Ti4C3O (R-3m) by r2SCAN meta-GGA => mass per unit volume 5.00 g/cm^3, ΔE vs. competing phases 31 meV/atom, cohesive energy 7.02 eV atom⁻¹, electronic density of states at the Fermi level N(EF) 0.35 per eV per atom
cubic potassium bismuthide by r2SCAN+rVV10 => ΔHf -0.5 eV atom⁻¹ [experiment: K3Bi (P63/mmc): formation enthalpy -226.5 kJ/mol]
Rb2AgCrSe4 (No. 70) by r2SCAN+rVV10 => ΔHf -0.8 eV atom⁻¹
ordered CuBSe0.5S1.5 (No. 5), S vacancy (V(S)), direct coordinates 0.25 0.77 0.31, Wyckoff symbol 4c by r2SCAN with HSE06 band edges (remark: further charges may be stable) => FWHM at room temperature of the luminescence from hole capture by a centre of charge -1 0.23 eV
Mg2Sc2Te5 (No. 2) by r2SCAN meta-GGA => magnetic moment 0.0 μ_B/atom
AgInZrSe3 (No. 11) by r2SCAN+rVV10 => closest Ag–Se contact distance 2.59 Å, closest Zr–Se contact distance 2.66 Å, closest In–Se contact distance 3.18 Å
YPd6Sn4 (No. 187) by r2SCAN meta-GGA => computed SOC-corrected band gap 0.00 eV
CaGeO3 perovskite (Pnma), interstitial H by HSE06 hybrid DFT => (+/0) defect level above the top of the valence band 3.86 eV, donor ionization energy (+/0) 0.02 eV
Sr3AlO4F (I4/mcm) by r2SCAN meta-GGA => a-axis length 6.765 Å, lattice constant c 11.17 Å [experiment: a = 6.782, c = 11.144 Å]
ZrVB2 (Amm2) by r2SCAN meta-GGA => C11 490 GPa, C12 72.9 GPa, C13 103 GPa, C22 364 GPa, C23 138 GPa, C33 324 GPa
Ga7NP3As3 (No. 160), at 3 GPa by r2SCAN meta-GGA => volume per atom 19 Å³/atom
ordered ZnGeAs0.5P1.5 (No. 5) by r2SCAN + spin-orbit coupling => intrinsic carrier conc. (T = 900 K) 2.9e+16 cm⁻³
C10H4Cl2N2S (P-1) by r2SCAN+rVV10 => shear modulus G 6.3 GPa, modulus of elasticity in tension 16.0 GPa, Poisson coefficient 0.28, mass per unit volume 1.81 g/cm^3, bulk modulus −V(∂P/∂V) 12.0 GPa, universal anisotropic index 4.2
magnesium ferrite (No. 12) by HSE06 hybrid DFT => highest Fe on-site moment magnitude within atom-centered spheres 3.92 μB, highest O on-site moment magnitude within atom-centered spheres 0.14 μB [experiment: MgFe2O4 (spinel, Fd-3m): ordered moment 2.48 μB (for Fe, Fe3+ on octahedral B site, 14 mol% Mg on A sites, neutron diffraction)]
yttrium nitride (No. 194), temperature: 300 K by r2SCAN meta-GGA => third- to second-order force ratio F3/F2 in percent at classical thermal displacements 13, percent of heat-carrying phonon scattering due to four-phonon processes 4, 100 × κC/(κP + κC) 0.00
C12H10N4 (No. 14) by r2SCAN+rVV10 => ΔHf 0.1 eV atom⁻¹
BaCa2Y6O12 (No. 174) by r2SCAN meta-GGA => largest linear electro-optic coefficient 0.14 pm/V, maximum n³r 1.05 pm/V, maximum n³r/ε with ε along the applied field 0.05 pm/V
LaCO (No. 12) by r2SCAN meta-GGA => ΔHf -2.1 eV atom⁻¹ [experiment: formation enthalpy -1339 kJ/mol for La2O2C2, or -2.313 eV/atom (CO equilibrium pressure over La2O3 + C)]
MgHgZn2Se4 (I-42m), interstitial H, in the growth that favours it most by r2SCAN+rVV10 with HSE06 band edges => energy of defect formation with the Fermi level at the gap centre 1.45 eV
LaPd7Cu5 (No. 44) by r2SCAN meta-GGA => unscreened Drude ħω_p 3.68 eV, minimum Drude plasma frequency over polarization directions 3.43 eV, ħω of the lowest plasmon 7.95 eV, −Re(ε)/Im(ε) at a wavelength of 633 nm 0.15, solar absorptance of an opaque sample 40 %, luminous transmittance of a 10 nm thick film 25 %
6R-tantalum diselenide, Rh dopant on a Ta site (Rh(Ta)) (site 1 of 2), 1 of 8 replaced by DFT-LDA (remark: doubtful: it includes the strain energy of another functional's geometry) => energy of substitution 1.1 eV
FeCoAl2 (P4/mmm) by r2SCAN meta-GGA => EFG Vzz (Al) -0.50 ×10²¹ V/m², EFG asymmetry parameter η at the Al site 0.00, modulus of the aluminum nuclear quadrupole coupling e²Qq/h 1.77 MHz, highest Al NQR frequency 0.530 MHz
La2MgVO6 (No. 148) by r2SCAN+U => magnetic moment 0.1 μ_B/atom
NbRu2Mo5 (No. 139) by HISS => electronic density of states near the Fermi level (within about 0.2 eV) 0.906 states/eV per atom
VPt9Zn2 (No. 123) by r2SCAN meta-GGA => total DOS at the Fermi energy calculated with SOC 0.83 per eV per atom, SOC-corrected cohesive energy 4.92 eV atom⁻¹
Ag4ZrF10 (I4/m) by r2SCAN meta-GGA => C11 116 GPa, C12 76.3 GPa, C13 65.0 GPa, C33 136 GPa, C44 10.9 GPa, C66 18.4 GPa
amorphous In82Mg18 oxide by r2SCAN+rVV10 (remark: a learned potential made the glass) => average In Born effective charge Z* 3.21 e, average Mg Born effective charge Z* 2.09 e, average O Born effective charge Z* -2.13 e
FrMnFeF6 (No. 74) by HSE06 hybrid DFT => computed VBM–CBM gap 1.8 eV
YSnO2N (No. 185) by r2SCAN meta-GGA => convex hull distance ΔE_hull 31 meV/atom, cohesive energy 5.78 eV atom⁻¹, mass per unit volume 6.14 g/cm^3, ΔHf (incl. SOC) -2.204 eV atom⁻¹
carbon (No. 227), complex of a substitutional P dopant and a C self-interstitial (P(C)–C(i)) by HSE06 hybrid DFT (remark: the host may rearrange around P_C–C_i(-1)) => association energy (positive = bound) for Fermi level in the middle of the gap 2.06 eV, association energy (positive = bound) for Fermi level at the conduction band minimum 5.77 eV
CoMn2Fe3(PO4)6 (No. 1) by r2SCAN+U => convex hull distance ΔE_hull 60 meV/atom, mass per unit volume 3.51 g/cm^3
Zr4Ti3 (No. 176) by r2SCAN meta-GGA => imaginary part of the interband dielectric function at 3 eV 15, imaginary part of the interband dielectric function at 5 eV 7.6